| compound | volume of the conventional unit cell, experimental |
|---|---|
| GdVSe2O8 (P21/m, 48 atoms per cell, 293 K, diffraction) | 637.4 Å³, or 13.28 Å³ per atom |
| ScGaZn4O7 ((1,4)-type, P63/mmc, Z = 2) | 303.1 Å³, or 11.66 Å³ per atom |
| Cr2Al (tetragonal, I4/mmm, Z = 2) | 77.94 Å³, or 12.99 Å³ per atom |
| Ce8Sb2S15 (tetragonal, I41cd, 200 atoms per cell) | 4826 Å³, or 24.13 Å³ per atom |
| AlAu4 (P213, 20 atoms per cell, diffraction) | 328.8 Å³, or 16.44 Å³ per atom |
| ZnCr2O4 (cubic spinel, Fd-3m, Z = 8, 300 K, synchrotron X-ray powder diffraction) | 577.5 Å³, or 10.31 Å³ per atom |
| Tb (hcp, P63/mmc, 2 atoms per cell, X-ray diffraction) | 63.04 Å³, or 31.52 Å³ per atom |
| Sm10S19 (P42/n, Z = 2, diffraction) | 1239 Å³, or 21.35 Å³ per atom |
| LiCl (rock-salt (B1), Fm-3m, 8 atoms per cell, 298 K) | 135 Å³, or 16.88 Å³ per atom |
| ZnTeH8N4 (P21, 56 atoms per cell, 293 K, diffraction) | 603.7 Å³, or 10.78 Å³ per atom |
| TaI2O (C2/m, 16 atoms per cell, 293 K, diffraction) | 425.7 Å³, or 26.61 Å³ per atom |
| BaCu9Ge4 (I4/mcm, 56 atoms per cell, diffraction) | 835 Å³, or 14.91 Å³ per atom |
| RbAg5Se3 (P4/nbm, Z = 2, diffraction) | 411 Å³, or 22.83 Å³ per atom |
| CsAs4F13 (I-4, Z = 2, 200 K, diffraction) | 615.7 Å³, or 17.10 Å³ per atom |
| BaFe12O19 (M-type hexaferrite, P63/mmc, 64 atoms per cell, powder, X-ray diffraction) | 700 Å³, or 10.94 Å³ per atom |
| RbGd3F10 (P63mc, Z = 4, 293 K, diffraction) | 824.9 Å³, or 14.73 Å³ per atom |